Simulation summary

crystal  space group  system  functional  remark  result  experiment
La0.8Mg0.2O1.02N0.25 gate dielectric on GaN  -  -  r2SCAN with hybrid band edges  a learned potential made the glass  hole barrier from GaN into La0.8Mg0.2O1.02N0.25 -0.615 eV  -
cubic Co2ZnS4  Fd-3m  (100)-oriented surface, non-spin-polarized  r²SCAN  -  surface formation energy 0.96 J/m²  -
tetragonal CaC2  P42/mnm  -  HSE  -  cell volume per atom 17.3 Å^3/atom  CaC2 (P-1): volume 16.32 Å³/atom (diffraction)
orthorhombic RbP4N7  Pnma  -  r²SCAN  -  mean Bader charge on rubidium atoms 0.86 e; mean Bader charge on phosphorus atoms 3.65 e; mean Bader charge on nitrogen atoms -2.21 e  -